Computed values

crystal  space group  case  functional  remark  calculated energy band gap [eV]  experiment
monoclinic Ce$_2$Sm$_2$C$_2$I$_2$Br$_3$  No. 12  -  HSE  4f levels left out  0.0  -
orthorhombic AgBiCuO$_4$  No. 74  -  HSE  -  0.3  -
triclinic NaLi$_2$(CO$_3$)$_2$  No. 2  -  HSE  -  0.0  -
monoclinic HfPN$_3$  No. 15  -  GW (G₀W₀@r2SCAN)  -  3.8  -
tetragonal SrIr$_2$Zn$_9$  No. 141  -  r²SCAN  -  0.0  -
AgScHfSe2S2  P4122  -  HSE  -  1.5  -
orthorhombic LiGdCu$_2$F$_8$  No. 23  -  HSE  -  5.2  -
3R-CuGaO$_2$  -  biaxially strained by +1% in the (10$\bar{1}$0) plane, cell otherwise fixed  GW (G₀W₀@PBEsol)  -  2.0  unstrained CuGaO2 (R-3m): band gap = 2.55 eV (powder, optical absorption)
tetragonal Ag$_3$InGa$_2$Se$_6$  No. 82  -  HSE  -  1.3  -
triclinic C$_{16}$H$_{22}$La$_2$O$_{14}$P$_4$  No. 2  -  HSE  -  4.9  -
Au2Co2TeO6  C2/m  +1.5% biaxial strain in the (010) plane  optB86b-vdW+SOC  -  0.0  -
rhombohedral Sc$_2$SeI$_2$  No. 166  -  HSE  -  0.0  -
CsRbLaRuO6  F-43m  -  r²SCAN  -  0.0  -
orthorhombic Rb$_4$Au$_4$SeS$_3$  No. 44  -  TASK  -  3.3  -
orthorhombic SiSn  No. 58  (0 1 0) surface, H-passivated thin film, t = 12.7 Å  HSEsol  -  1.4  -
ZnBe2Te3  Cc  -  HSE  -  2.7  -
orthorhombic Hg$_2$MgO$_3$  No. 36  -  HSE  -  0.9  -
orthorhombic Cs$_2$Na$_2$HfSe$_4$  No. 21  in the unit cell of Cs$_2$Ag$_2$HfSe$_4$  DD-PBE0  -  4.1  -
triclinic SrCeAg$_2$Br$_8$  No. 2  -  r2SCAN+rVV10  -  0.4  -
Bi2O2Se  I4/mmm  on the r2SCAN structure  G₀W₀@PBE  -  1.1  -
tetragonal BeTe  No. 136  -  HSE  -  2.7  BeTe (F-43m): band gap = 2.8 eV
orthorhombic BaSr$_3$Co$_2$Pd$_2$N$_2$  No. 69  biaxially strained by +1% in the (010) plane, cell otherwise fixed  HSE  -  0.0  -
gamma-MgH2  Pbcn  +0.8% uniaxial strain along [010]  r²SCAN  -  4.3  -
cubic LiHfIrPb  No. 216  -  DD-r2SCANH  -  1.4  -
trigonal Ga$_2$BP$_3$  No. 156  +2.4% strain along [0001], no Poisson relaxation  GLLB-SC  -  1.5  -
CaCo$_{0.25}$Mg$_{0.75}$Si$_2$O$_6$  No. 15  disordered solid solution  HSE  -  4.8  -
trigonal HgPtTeO$_6$  No. 163  -  r2SCAN+rVV10  -  1.1  -
cubic Ti$_3$VN$_4$  No. 221  -  HSE  -  0.0  -
monoclinic AuTeI  No. 14  -  GGA-PBE  -  1.1  optical gap = 0.9 eV (approximate value, spectral reflectance)
trigonal GaAl$_5$PAs$_5$  No. 156  -  WC  -  1.2  -
La2HfO4  C2/m  -  r²SCAN  -  0.0  -
rhombohedral Tl$_2$ICl  No. 160  -  r2SCAN+rVV10  -  2.3  -